Simulation summary

Within PBEsol, Y3GaN4 (space group P-4m2) is found to have a C33 of 126.3 GPa, a C44 of 45.30 GPa, a ν_VRH of 0.386, a longitudinal wave velocity of the polycrystalline aggregate of 5.703 km/s, an isotropic aggregate VS of 2.462 km/s and a Debye temperature (elastic) of 328.4 K.

PdRh3 (space group Pm-3m) was studied in r2SCAN, where its calculated band-gap energy equals 0.0 eV.

Experimentally, AuAl2 (Fm-3m) has a volume of 18.00 Å³/atom (diffraction). Within r2SCAN, fluorite-type AuAl2 is found to have an average volume per atom of 18 Å3/atom.

Fe3VO6 (space group R3) (start: r²SCAN) was studied in G0W0 from r2SCAN, where its splitting between majority- and minority-spin conduction band minima in r²SCAN-based G0W0 equals 0.42 eV and its valence band edge spin splitting (G0W0 on r2SCAN) equals 1.60 eV.

Within AM05, ReO3-type ScF3 (remark: doubtful) is found to have an effective mass of electrons of 1.60 mₑ.

MgZnGa (space group P4/nmm) was studied in PBEsol, where its density equals 5.02 g/cm3 and its electronic DOS g(EF) equals 0.24 per eV per atom.

AgTeO2(NO3) (space group Pbcn) was studied in r2SCAN+rVV10, where its magnetic moment equals 0.0 Bohr magnetons per atom.

Within rev-vdW-DF2, a two-dimensional crystal of ordered InTe0.5Se0.5 (space group Pmn2_1) (1-layer slab) is found to have a cleaving energy of 0.2 J m-2.

CdCo2Ge (space group Fm-3m) was studied in r2SCAN, where its density equals 9.418 g/cm3, its average nearest-neighbour interatomic distance equals 2.589 Å, its cell length a equals 5.978 Å and its average distance from the Cd site to its 8 nearest neighbors equals 2.589 Å.

B2 IrAl (space group Pm-3m) (-1.5% biaxial strain in the (001) plane) was studied in r2SCAN (remark: doubtful), where its mean Fermi velocity ⟨vF⟩ equals 3.822 10⁵ m/s.

Cs2PdP2 (space group Cmcm) was studied in r2SCAN+rVV10, where its frequency of the softest optical mode at the Brillouin-zone center equals 44 cm⁻¹ and its highest Γ-point phonon frequency including LO–TO splitting equals 504 cm⁻¹.

Pb2FeOsO6 (space group R3) was studied in r2SCAN+rVV10, where its magnetic moment equals 0.2 Bohr magnetons per atom.